compound & space group & case & experiment & functional & remark & result \\
\hline
CsRb2BiF6 & Pmmm & - & - & HSE06 hybrid DFT & - & density 5.00 g/cm³; energy above competing phases 85 meV/atom \\
YScGeSiO7 & P1 & - & - & SevenNet-0 (machine-learned potential) & - & volume 13.0 Å³ per atom \\
CuVF4 & I4_1md & - & - & r2SCAN+rVV10 & - & volume 11.7 Å³ per atom \\
MgZnSi2O6 & Cm & - & - & HSE06@PBE & - & calculated smallest direct gap 5.607 eV \\
Ca3BN3 & P4/mmm & -1.2% biaxial strain in the (001) plane & unstrained Ca3BN3 (P4/mmm): volume 14.78 Å³/atom (diffraction) & PBE+rVV10L & - & volume 14.4 Å³ per atom \\
cubic dirubidium sulfide & - & under 4 GPa & - & DFT (PBEsol) & doubtful & hole mass (harmonic mean over directions) 1.995 m_e \\
Cs2AgAuS2 & C2/m & - & - & r2SCAN+rVV10 & - & highest vibration at Γ, without the longitudinal shift 329 cm⁻¹; frequency of the strongest Raman line 274 cm⁻¹; scattering efficiency of the strongest Raman line above 50 cm⁻¹ 126.1 10⁻⁹ per cm and steradian; scattering efficiency of all the Raman lines above 50 cm⁻¹, longitudinal ones aside 388.8 10⁻⁹ per cm and steradian; share of the strongest Raman line in the area of all above 50 cm⁻¹, longitudinal ones aside 32 % \\
alpha-Ta2C & P-3m1 & -3.6% biaxial strain in the (0001) plane & - & WC & - & density of states within about 0.2 eV of the Fermi level 0.217 states/eV per atom \\